Simulation summary

[r2SCAN+rVV10] Sr₂GeSe₄ (space group Ama2, No. 40): volume per atom = 28.8 Å³ per atom; vs observed: volume = 28.70 Å³/atom (diffraction)
[r2SCAN] B2 CoSc: volume per atom = 15.4 Å³ per atom; vs observed: volume = 15.55 Å³/atom (diffraction)
[r2SCAN] Sc₆N₅ (space group C2/m, No. 12): volume per atom = 12.6 Å³ per atom
[PBEsol] RuNi₂Ta (space group P4/mmm, No. 123): volume per atom = 12.7 Å³ per atom
[r2SCAN+D3(BJ)-ATM+SOC] Cu2ZnGeTe4 (space group I-4): volume per atom = 26.8 Å³ per atom
[PBEsol] RuSn (space group Pm-3m): volume per atom = 16.3 Å³ per atom
[LDA] HfCsCl₃ (space group P6₃/mmc, No. 194): volume per atom = 25.3 Å³ per atom
[r2SCAN+rVV10] Au₃Pd (space group I4/mmm, No. 139): volume per atom = 16.5 Å³ per atom
[r2SCAN] CuPtNiSc (space group Pmmm, No. 47): volume per atom = 13.9 Å³ per atom
[r2SCAN] CoLiN (space group Pnma, No. 62): volume per atom = 10.1 Å³ per atom
[r2SCAN] ordered Hf₀.₇₅Ti₀.₂₅Ir (space group Imm2, No. 44), (100) biaxial strain, ε = -0.5%: volume per atom = 16.6 Å³ per atom
[r2SCAN] tantalum nitride (space group P6̄2m, No. 189): volume per atom = 11.4 Å³ per atom; vs observed: volume = 11.34 Å³/atom (diffraction)
[r2SCAN+rVV10] Ac₃N₃Br (space group R3̄, No. 148): volume per atom = 26.4 Å³ per atom
[r2SCAN+rVV10] CuBa₈N₂ (space group C2/m, No. 12): volume per atom = 50.7 Å³ per atom
[r2SCAN] Zn₂RuLa₂ (space group C2/m, No. 12): volume per atom = 24.3 Å³ per atom
[r2SCAN] GaCu₂SrSi (space group Imm2, No. 44): volume per atom = 18.1 Å³ per atom
[PET-MAD-S 1.6+D3(BJ) (machine-learned potential)] InAgZn₂Te₄ (space group I4̄2m, No. 121): volume per atom = 30.6 Å³ per atom
[r2SCAN+rVV10] Sr₆Te₅ (space group C2/m, No. 12): volume per atom = 39.5 Å³ per atom
[r2SCAN] TlRuHF₆ (space group P1, No. 1): volume per atom = 15.2 Å³ per atom
[SG4] Co₃Si₂Ge₂ (space group Cm, No. 8): volume per atom = 12.9 Å³ per atom
[r2SCAN] Mg2(BO3)F (space group Pnma): volume per atom = 9.7 Å³ per atom; vs observed: volume = 9.69 Å³/atom (diffraction)
[PBEsol] AuLaSO₂ (space group P2₁, No. 4): volume per atom = 19.9 Å³ per atom
[PBEsol] SrCaSnO4 (space group Cmcm): volume per atom = 14.3 Å³ per atom
[PET-MAD-S 1.6 (machine-learned potential)] Sb₂SO₆ (space group C2/c, No. 15), (010) biaxial strain, ε = -0.75%: volume per atom = 14.1 Å³ per atom